Simulation summary

1. β-zirconium nitride chloride, atomically thin sheet, 2 layers: rev-vdW-DF2 cleavage energy 0.23 J/m²
2. cadmium antimonide (Pbca, No. 61): hybrid DFT (HSE06) theoretical band gap 0.53 eV [measured: band gap 0.5 eV]
3. lanthanum copper oxytelluride (P4/nmm, No. 129): hybrid DFT (HSE06) volume 20.6 Å³ per atom
4. Ag3 Cl10 Co2 (R-3, No. 148): r²SCAN+U theoretical band gap 0.06 eV
5. Ag1 K3 O8 W2 (C2/c, No. 15): DFT (r2SCAN) density 4.98 g/cm³, energy above competing phases 27 meV/atom, cohesive energy 5.25 eV/atom
6. Na4Al3Si3O12I (P-43n): DFT (r2SCAN) (remark: without LO-TO splitting) top optical phonon 1095 cm⁻¹
7. Fe2 P1 Rh1 (I-4, No. 82): DFT (r2SCAN) largest atomic moment 2.77 μB, magnetisation 1.30 T, size of the spin polarisation at Fermi level 55 %, lead of parallel spins over the best other order 85 meV per magnetic atom
8. β-GaSe (P63/mmc), sheet, 3 layers: rev-vdW-DF2 cleavage energy 0.25 J/m²
9. scheelite-type BaMoO4 (I41/a): PET-OMAD-S (machine-learned potential) elastic constant C44 26.42 GPa, Poisson's ratio (Hill average) 0.323, longitudinal speed of sound in a polycrystal 4.282 km/s, transverse speed of sound in a polycrystal 2.188 km/s, elastic Debye temperature 286.9 K [measured: Debye temperature 295 K (calorimetric, relaxation calorimetry at very low temperatures)]
10. Ga2Se3 (C2/m): DFT (r2SCAN) volume 23.0 Å³ per atom [measured: Ga2Se3 (Cc): volume 24.56 Å³/atom (diffraction)]
11. Ba1 P2 Rh2 (I4/mmm, No. 139), wavelength: 633, thickness: 10: r²SCAN+rVV10 least plasma energy over polarisations 3.79 eV, reflectance at 633 nm 41 %, plasmonic quality −ε1/ε2 at 633 nm 0.00, lightness L* 66, redness a* 3, yellowness b* 2
12. wurtzite ZnS (P63mc), at 8 GPa: GW (G₀W₀@PBEsol) theoretical band gap 3.81 eV [measured: ZnS (2H, P63mc) at ambient pressure: band gap 3.91 eV (2 K, gap at Gamma)]